First-principles data

Compound	Space group	Case	Theory	Remark	Result	experiment
hexagonal BP	P6₃/mmc, no. 194	-	rev-vdW-DF2	-	V/N 17.3 Å3/atom	BP (F-43m): volume = 11.77 Å³/atom (diffraction)
orthorhombic VFe₄Rh	Cmmm, no. 65	-	r2SCAN	-	imaginary part of the interband dielectric function at 0.5 eV 39; imaginary part of the interband dielectric function at 0.75 eV 24; imaginary part of the interband dielectric function at 1 eV 23; imaginary part of the interband dielectric function at 1.25 eV 24; imaginary part of the interband dielectric function at 1.5 eV 23; imaginary part of the interband dielectric function at 2 eV 25	-
monoclinic NbPd₂Au₂	C2/m, no. 12	-	r2SCAN	-	mean Bader basin volume V_Bader of Nb 12.8 Å³; mean Bader basin volume V_Bader of Pd 15.9 Å³; mean Bader basin volume V_Bader of Au 18.1 Å³	-
melt-quenched amorphous Si₀.₅₃Y₀.₂₄Zr₀.₂₃O₁.₁₄N₀.₄₉	-	-	r2SCAN+rVV10	a learned potential made the glass	average BEC of N -2.54 e; average BEC of O -2.15 e; average BEC of Si 3.26 e; average BEC of Y 3.81 e; average BEC of Zr 4.60 e	-
orthorhombic BaCu(SeO₃)₂	Pmn2₁, no. 31	-	r2SCAN	-	modulus of elasticity in shear 22.5 GPa; modulus of elasticity 57.7 GPa; transverse contraction ratio 0.28; mass density 4.77 g/cm³; bulk modulus B 43.0 GPa; universal anisotropy 0.39	-
P42/nmc HfO2(100) on P21/c SrBiO3(10-1)	-	-	r2SCAN+rVV10	-	work of separation 2.13 J/m^2; shortest interfacial contact distance 2.04 Å; interface dipole potential step ΔV 0.18 eV	-
h-BN	P6₃/mmc, no. 194	defect pair of substitutional C on the N site and a B-on-N antisite defect	PBE0	-	(0/1+) donor level above the valence band 2.30 eV; acceptor ionization energy (1−/0) 3.41 eV; (2−/1−) double acceptor level above the valence band 5.03 eV	-
Pt(111) (Fm3̄m)/CrSb(0001) (P6₃/mmc) junction, fit 2	-	-	r2SCAN+rVV10	-	work of separation 3.55 J/m^2; shortest interfacial contact distance 2.40 Å; V_CPD 2.40 eV	-
rhombohedral InAl₆P₇	R3m, no. 160	+2% [112̄0] uniaxial strain	PBEsol	-	conduction-band effective mass 0.35 m_e	-
tetragonal Ni₂PtAu	P4/mmm, no. 123	-	r2SCAN + SOC	-	magnetic anisotropy constant K 1.86 MJ/m³; magnetocrystalline anisotropy field μ₀H_A 11 T; magnetic hardness parameter 3.65; theoretical maximum energy product 35 kJ/m³; spin-only saturation magnetization μ₀M_s 0.42 T	-
melt-quenched amorphous HfO₂–SrO–Al₂O₃ (59.8 mol% HfO₂, 31.5 mol% SrO, 8.7 mol% Al₂O₃)	-	-	r2SCAN+rVV10	a learned potential made the glass	ρ 7.038 g/cm³; modulus of elasticity 108.370 GPa; mean coordination of the cations 6.048; mean bond length 2.226 Å; formation energy E_f -3.560 eV atom⁻¹	-
tetragonal MoPd₅Au₂	I4/mmm, no. 139	-	r2SCAN	-	density of states at the Fermi energy including spin-orbit interaction 0.65 per eV per atom	-
monoclinic ordered W₀.₅Mo₀.₅Te₂	Cm, no. 8	-	r2SCAN+rVV10	-	modulus of elasticity in shear 21.1 GPa; modulus of elasticity 53.9 GPa; transverse contraction ratio 0.28; mass density 8.31 g/cm³; bulk modulus B 29.0 GPa; universal anisotropy 8.3	-
rhombohedral La₂Ni₃Ga	R3̄m, no. 166	-	r2SCAN	-	mass density 8.25 g/cm³; energy relative to competing phases 122 meV/atom; atomization energy per atom 4.43 eV atom⁻¹; density of states at the Fermi energy 1.00 per eV per atom	-
trigonal CdPtPuO₆	P3̄1c, no. 163	-	r2SCAN	-	convex hull distance ΔE_hull 84 meV/atom; atomization energy per atom 4.64 eV atom⁻¹; mass density 9.03 g/cm³; formation energy per atom including spin-orbit coupling -1.685 eV atom⁻¹	-
CuAu12Zn7	R-3	-	r2SCAN	-	Drude plasma frequency 5.73 eV; vF,rms 9.02 ×10⁵ m/s; figure of merit ρ0λ 14.2 ×10⁻¹⁶ Ω m²; lowest plasma frequency ωp 4.92 eV; ħω_p (max) 6.09 eV; ρ0λ along the best axis 12.8 ×10⁻¹⁶ Ω m²	-
tetragonal BaRuAsF	P4/nmm, no. 129	-	r2SCAN	-	spectral reflectance R(λ) at 450 nm 30 %; spectral reflectance R(λ) at 550 nm 39 %; spectral reflectance R(λ) at 633 nm 47 %; spectral reflectance R(λ) at 650 nm 45 %	-
orthorhombic MoMnB₂	Amm2, no. 38	-	r2SCAN	-	maximum integrated spin magnetization within an atomic sphere 2.66 μ_B	-
scheelite SrWO4	I41/a	-	r2SCAN	-	dNN(W–O) 1.79 Å; dNN(Sr–O) 2.58 Å	-
orthorhombic MgCd₂S₃	Cmc2₁, no. 36	-	r2SCAN	-	mean longitudinal optical phonon energy 39 meV	-
monoclinic Lu₂Ge₂O₇	C2/m, no. 12	fixed Sc₂Ge₂O₇ cell	HSE06	-	theoretical smallest direct gap 6.230 eV	-
VPd4Cu	Pmmm	-	r2SCAN	-	elastic constant C11 287 GPa; elastic constant C12 137 GPa; elastic constant C13 96.9 GPa; elastic constant C22 236 GPa; elastic constant C23 169 GPa; elastic constant C33 267 GPa	-
TiN(100) (Fm3̄m)/RuTe₂(100) (Pa3̄) junction	-	-	r2SCAN+rVV10	this method failed a lab check: work of separation	work of separation 0.770 J/m^2	-
rhombohedral CdAlSbSe	R3m, no. 160	(112̄0) slab, terminated by CdAlSbSe over CdAlSbSe	r2SCAN+rVV10	-	γ_surf 0.58 J/m^2	-
orthorhombic MgY₂O₄	Cmcm, no. 63	-	vdW-DF-cx	-	V/N 13.2 Å3/atom	-
FrNp3O9	P-1	-	r2SCAN+U	-	main component Vzz of the EFG tensor at Fr 12.4 ×10²¹ V/m²; francium electric field gradient (EFG) asymmetry parameter 0.17	-
orthorhombic AgSnGe₂Se₄	Fmm2, no. 42	-	r2SCAN	-	absolute value of the nuclear quadrupole coupling constant of germanium 11.5 MHz; highest-frequency Ge NQR line 1.80 MHz	-
MgPtIn	P-62m	-	r2SCAN	metallic, and in good metals electrons carry most of the heat	Pugh ratio (K/G) 3.48; longitudinal speed of sound 3.58 km/s; transverse speed of sound 1.63 km/s; average speed of sound 1.84 km/s; ΘD 205 K; κ_min 0.53 W/(m·K)	-
cubic Pd₂CuGa	Fm3̄m, no. 225	-	r2SCAN	-	Drude plasma frequency 7.17 eV; vF,rms 8.24 ×10⁵ m/s; figure of merit ρ0λ 8.17 ×10⁻¹⁶ Ω m²	-
monoclinic MgMnO₃	C2/m, no. 12	-	HSE06	-	magnetization M 0.00 μ_B/atom	-
triclinic C₁₆H₁₂AgClN₂O₄S	P1̄, no. 2	-	r2SCAN+rVV10	-	elastic constant C24 -0.8 GPa; elastic constant C25 1.2 GPa; elastic constant C26 -0.4 GPa; elastic constant C34 -0.8 GPa; elastic constant C35 1.1 GPa; elastic constant C36 0.5 GPa	-
orthorhombic TaPd₂	Immm, no. 71	biaxially strained by +1.2% in the (001) plane	r2SCAN	-	lowest ω_opt(Γ) (< 0 if imaginary) 112.7 cm^-1	-